orthorhombic BaSc2Te4 in No. 62 by r2SCAN+rVV10 => bulk modulus K 48 GPa
hexagonal NbCoIr in No. 194 by r²SCAN => ħω_p (intraband, unscreened) 3.27 eV, unscreened plasma energy (minimum over polarisation directions) 2.81 eV, energy of the lowest plasmon mode 14.24 eV, solar absorptance αs (opaque) 42 %, VLT (10 nm film) 13 %, spectral width of the indefinite-permittivity range 0.00 eV
rhombohedral ZrTi6Sn4 in No. 166 by r²SCAN => second-order elastic constant C11 183 GPa, second-order elastic constant C12 58.9 GPa, second-order elastic constant C13 63.8 GPa, second-order elastic constant C33 246 GPa, second-order elastic constant C44 36.1 GPa, second-order elastic constant C14 -20.2 GPa
monoclinic SrLaZnTaO6 in No. 4, (010) surface by r²SCAN => surface energy σ 1.23 J/m²
tetragonal BaSnCl4 in No. 123 by QSGW => calculated E_gap 4.93 eV
Cs2W3O9(TeO3) in P63 by r²SCAN => splitting of the top two valence bands 0.00 eV
orthorhombic In3GaAs2Sb2 in No. 38, +2% biaxial strain in the (010) plane, other dimensions held by r2SCANh => calculated E_gap 0.24 eV
cubic LiCa4B3N6 in No. 229 by SCAN => V/N 12.7 Å3/atom; vs observed: volume 12.86 Å³/atom (diffraction)
monoclinic Ga3AlN2As2 in No. 8, (010) surface, 5.3 Å film by r2SCAN+SOC => calculated direct band gap 1.261 eV
tetragonal CaYRhPd in No. 99 by r²SCAN => electric field gradient Vzz at Rh 1.36 ×10²¹ V/m², EFG asymmetry (Rh) 0.00, electric field gradient Vzz at Pd -1.62 ×10²¹ V/m², EFG asymmetry (Pd) 0.00, abs(CQ) for Pd 25.8 MHz, highest pure quadrupole resonance frequency of palladium 7.74 MHz
monoclinic CaTi2F10 in No. 5 by r²SCAN (remark: signs depend on the cell's orientation) => NLO coefficient d16 0.18 pm/V, NLO coefficient d22 -0.18 pm/V, NLO coefficient d14 -0.06 pm/V, NLO coefficient d23 0.03 pm/V
Mn5Al2 in R-3m by PBEsol (remark: doubtful) => minimum optical phonon frequency ω_min at the Γ point (imaginary modes negative) 157.2 cm⁻¹
rhombohedral Ca2NCl in No. 166 by r²SCAN => shear elastic modulus 43.5 GPa, Young's modulus 107 GPa, Poisson's ratio 0.23, calculated density 2.84 g cm⁻³, bulk modulus under hydrostatic loading 64.7 GPa, universal anisotropy 0.17
stronadelphite (Sr5(PO4)3F) by HSE06 => calculated E_gap 7.13 eV
monoclinic Ba3AlTa2NbO12 in No. 12 by HSE06 => V/N 13.4 Å3/atom
ZrPtIn in P-62m by r²SCAN => V/N 19.6 Å3/atom
monoclinic NbVO4 in No. 14 by r2SCAN+U => bulk modulus K 219 GPa
Ti3Ta2Nb2 in C2/m by r²SCAN => electric field gradient Vzz at Ta 6.72 ×10²¹ V/m², EFG asymmetry (Ta) 0.24, abs(CQ) for Ta 515 MHz, highest pure quadrupole resonance frequency of tantalum 110 MHz, electric field gradient Vzz at Nb -1.58 ×10²¹ V/m², EFG asymmetry (Nb) 0.59
hexagonal TaCoIr in No. 194 by MACE-MPA-0 (machine-learned potential) => V/N 14.0 Å3/atom
KNaLiAs in P-3m1 by r²SCAN => bulk modulus K 19 GPa
Ba7AgAl17Se32 in P1 by r²SCAN => bulk modulus K 30 GPa
Sr2FeUO6 in P21/c by r2SCAN+U => EFG asymmetry (Sr) 0.60, EFG asymmetry (Fe) 0.06
rhombohedral Na3LiGa3Ge3O12(OH) in No. 161 by HSE06 => calculated E_gap 4.15 eV
Li4Ni3Ti3Sb2O16 in C2/m by r2SCAN+U => shear elastic modulus 65 GPa, Young's modulus 165 GPa
hexagonal antiperovskite Ba3SbN in P63/mmc by r2SCAN+SOC (remark: The undoped crystal's own electrons and holes change the coefficient by 10 μV/K or more up to 10¹⁸ per cm³ at 900 K, and the second set's often at heavier doping and lower temperature too. Those values hang on the gap, and on giving electrons and holes the same relaxation time. r2SCAN usually makes a gap too narrow. HSE06 gives these bands a gap of 1.30 eV) => intrinsic electrical conductivity in the a direction divided by the relaxation time at 600 K 0.00024 ×10¹⁸ per Ω m s, intrinsic electrical conductivity in the a direction divided by the relaxation time at 900 K 0.012 ×10¹⁸ per Ω m s, relaxation-time-normalized electrical conductivity of the undoped crystal parallel to the c axis at 600 K 0.00022 ×10¹⁸ per Ω m s, relaxation-time-normalized electrical conductivity of the undoped crystal parallel to the c axis at 900 K 0.0093 ×10¹⁸ per Ω m s
trigonal La2PdAu3Sn2 in No. 156 by r²SCAN => color coordinate L* 73, colour parameter a* 1, colour coordinate b* 2, C* value in CIELAB color space 3
monoclinic NiCu2Sn4 in No. 12 by r²SCAN => mean net atomic charge of Ni from Bader analysis -0.47 e, mean net atomic charge of Cu from Bader analysis -0.18 e, mean net atomic charge of Sn from Bader analysis 0.21 e
1T-HfS2, P_S by r2SCAN+rVV10 with HSE06 band edges => ε(0/-1) − Ev 0.63 eV, Ec − ε(0/-1) 1.23 eV
tetragonal RhCo4Ga5 in No. 123, +1% uniaxial strain along [001] by BEEF-vdW => magnetic moment per atom 0.07 μB per atom
hexagonal Mg2PtAl3 in No. 194 by r²SCAN => position of the reflectivity dip 690 nm, reflectance R(λ_dip) 57 %
amorphous ZnSnO3, interstitial B by HSE06 (remark: this method failed its lab check; a learned potential made the glass; only 2 of 6 sites gave a value) => std. dev. of the +3/+2 charge transition level (above VBM, over sites) 0.36 eV, std. dev. of the +2/+1 charge transition level (above VBM, over sites) 0.21 eV
amorphous Ni75P15Mo10 by r²SCAN (remark: a learned potential made the glass) => harmonic phonon specific heat at 500 K 0.411 J g⁻¹ K⁻¹, harmonic phonon specific heat at 600 K 0.416 J g⁻¹ K⁻¹